r²SCAN+rVV10 predicts that BaSrGeSe4 (space group P2_1/m) has a b-axis hole effective mass of 0.23 m_e, a hole eff. mass (12° from bc-plane normal) of 2.5 m_e and a hole eff. mass (12° from c) of 4.9 m_e.
r²SCAN with HSE06 band edges predicts that P on Ge's site in Ru2Ge3 (space group Pbcn) (site 8d at 0.07 0.22 0.96, in the growth that favours it most) has a defect formation energy of the +1 charge state for EF at the valence band edge of 0.08 eV and a defect formation energy of the 0 charge state for EF at the valence band edge of 0.95 eV.
DFT (r2SCAN) gives davemaoite (CaSiO3) (space group Pm-3m) an EFG tensor eigenvalue Vzz for Ca of 0.00 ×10²¹ V/m², an EFG tensor eigenvalue Vzz for Si of 0.00 ×10²¹ V/m², an EFG tensor eigenvalue Vzz for O of 9.92 ×10²¹ V/m², an asymmetry parameter of the electric field gradient at O of 0.00, a modulus of the oxygen nuclear quadrupole coupling e²Qq/h of 6.14 MHz and a frequency of the uppermost O NQR line of 1.84 MHz.
DFT (r2SCAN) predicts that BaFe2Co (space group Cmcm) has a density ρ of 5.48 g cm⁻³, a signed distance to the hull of all other phases (positive above) of 569 meV atom⁻¹, a cohesive energy per atom of 3.58 eV per atom and a density of states at the Fermi level of 0.56 per eV per atom.
r²SCAN+rVV10 with HSE06 band edges predicts that SnSe monolayer/Al(111) (remark: this method failed a lab check: a barrier's change between two contacts, against spectra) has a barrier height ΦBn of 0.618 eV and a barrier height ΦBp of 0.927 eV.
r²SCAN+rVV10 gives BaBiCuSe3 (space group P21/m) a ratio of bulk modulus to shear modulus of 1.85, a speed of longitudinal sound waves of 3.49 km/s, a speed of sound (transverse waves) of 1.95 km/s, an average speed of sound of 2.18 km/s, a Debye temperature (ΘD) of 214 K and a minimum lattice contribution to the thermal conductivity of 0.45 W m-1 K-1.
hybrid DFT (HSE06) predicts that α-PbO2-type SnO2 (space group Pbcn) has a calculated direct band gap of 3.220 eV. Experimentally, SnO2 (Pbcn) has a band gap of 3.74 eV (film, optical transmission).
r²SCAN with spin–orbit coupling predicts that Ti2VFe3 (space group P4/mmm) has an orbital moment per V atom (M ∥ c) of -0.025 μB and a local orbital moment on V for spin quantisation along the a axis of -0.026 μB.